{"compound": "KNa2PuO5", "space_group": "Immm", "method": "r2SCAN", "magnitude of m_s(Pu) with SOC [Bohr magnetons]": 1.00}
{"compound": "La₆Ag₅In", "space_group": "Cmmm", "method": "r2SCAN", "⟨ε_2^inter⟩ (800–2500 nm)": 32}
{"compound": "ordered Ge₀.₁Si₀.₉", "space_group": "I4̄", "method": "r2SCAN", "mean atomic volume [Å³ per atom]": 20}
{"compound": "ordered Cd₀.₈Zn₀.₂S₀.₄Se₀.₆", "space_group": "Imm2", "method": "PET-OMat-S (machine-learned potential)", "minimum optical phonon frequency ω_min at the Γ point (imaginary modes negative) [cm⁻¹]": 36.32}
{"compound": "SrLaPt₂Ga₂", "space_group": "P3̄m1", "method": "r2SCAN", "formation energy per atom [eV atom⁻¹]": -1.0}
{"compound": "K₂O", "space_group": "Pnma", "method": "PBEsol", "mean atomic volume [Å³ per atom]": 20, "expt.": "K2O (Fm-3m): volume = 22.22 Å³/atom (diffraction)"}
{"compound": "TmNiSb", "space_group": "F-43m", "system": "at 300 K", "method": "r2SCAN", "cutoff frequency for 50% of the phonon heat transport in 100 nm grains [cm⁻¹]": 83, "cutoff frequency for 90% of the phonon heat transport in 100 nm grains [cm⁻¹]": 149}
{"compound": "Y3Mg3RhCuAg", "space_group": "P-6", "method": "r2SCAN", "B_0 [GPa]": 65}